Simulation summary

crystal, space group, system, measured, theory, volume per atom [Å3/atom]
rock-salt NaBr, Fm-3m, +2% biaxial strain in the (111) plane, unstrained NaBr (Fm-3m): volume = 26.64 Å³/atom (diffraction), PET-MAD-S 1.6 (machine-learned potential), 26.9
KVS2O8, No. 148, -, -, r²SCAN, 13.2
B2PSb, No. 160, uniaxial strain ∥ [0001]: -3%, -, r2SCAN+D4, 14.4
ZnPt3Ca2, No. 166, -, -, r²SCAN, 18.4